Simulation summary

HSE run on triclinic Sb2O2BrCl in P-1 finished: calculated band gap = 3.49 eV
revTPSS run on rhombohedral Hf8C5 in R-3m, +2% biaxial strain in the (0001) plane finished: calculated band gap = 0.00 eV
GGA-PBE run on rock-salt RbI in Fm-3m, at 1 GPa finished: calculated band gap = 4.11 eV; vs expt.: RbI (rocksalt, Fm-3m) at ambient pressure: band gap 6.1 eV
GGA-PBEsol run on orthorhombic MgCuAl2 in Cmcm finished: calculated band gap = 0.00 eV
GGA-PBE run on rhombohedral GeTe finished: calculated band gap = 0.56 eV; vs expt.: optical gap 0.5 eV
r2SCAN+rVV10 run on orthorhombic Ba2CuO2Br in Pmmn finished: calculated band gap = 2.36 eV
DD-r2SCANH with spin-orbit coupling run on Pb3IF5 in P4/nmm finished: calculated band gap = 3.69 eV
HSE run on tetragonal Rb2ZnTiO4 in I-4 finished: calculated band gap = 5.32 eV